## orthorhombic Li2CdSiO4 (space group Pmn2_1, No. 31)
r2SCAN results
elastic constant (C11): 201 GPa
elastic constant (C12): 81.0 GPa
elastic constant (C13): 79.4 GPa
elastic constant (C22): 112 GPa
elastic constant (C23): 37.2 GPa
elastic constant (C33): 160 GPa

## P63/mmc V2GaC(0001) on P4/mmm NbRu(111)
r2SCAN+rVV10 results
work of separation: 5.02 J/m²
shortest distance across: 2.36 Å
contact potential: 0.37 eV

## hexagonal Hf6RuSb2 (space group P-62m, No. 189)
r2SCAN results
electrons per atom (filled shells, Sb 5p): 3.6
band centre from the Fermi level (filled shells, Sb 5p): -3.94 eV

## tetragonal Pt2Cu2InSn (space group I4mm, No. 107)
vdW-DF2 results
density of states within about 0.2 eV of the Fermi level: 0.398 states/eV per atom

## tetragonal MgScAl6 (space group P4/mmm, No. 123)
PBEsol results
bulk modulus: 81 GPa

## tetragonal Ba2In4Ga3Ge (space group P-4m2, No. 115)
r2SCAN results
resistivity times mean free path along worst axis: 86.5 ×10⁻¹⁶ Ω m²

## monoclinic HgZn2Te3 (space group Cc, No. 9)
HSE06 with independent particles results
electronic permittivity by independent particles on HSE06's bands: 7.93
absorption coefficient at 248 nm on HSE06's bands: 89.28 per μm

## tetragonal iron diantimonide (space group I4/mcm, No. 140)
HISS results
volume: 21.5 Å³ per atom
observed: FeSb2 (Pnnm): volume = 20.32 Å³/atom (diffraction)